Computed values

Crystal & Space group & Case & Functional & Result & expt. \\
\hline
Rh3Mg & Imm2 & - & r2SCAN+DMFT at 600 K with a fixed double counting & relative DMFT spectral weight of the magnetic ions at the poorer gap edge (taken as 0 for no gap or a gap set by a wide band) 0.00 % & - \\
HfSiO4 & I41/amd & Si-on-Hf antisite complexed with a vacancy on the Hf sublattice & hybrid DFT (HSE06) & M_tot (q = 0) 2 μ_B; M_tot (q = -1) 1 μ_B; M_tot (q = -2) 0 μ_B & - \\
cubic BaSnO3 & Pm-3m & - & DFT (PBEsol) & average volume per atom 14.0 Å³ per atom & volume 13.87 Å³/atom (diffraction) \\
C9H6O4Zn & P21/c & - & r2SCAN+rVV10 & EFG Vzz (Zn) -4.11 ×10²¹ V/m²; η of the EFG at Zn 0.28; absolute value of the nuclear quadrupole coupling constant of zinc 12.1 MHz; highest ν_NQR(Zn) 3.58 MHz & - \\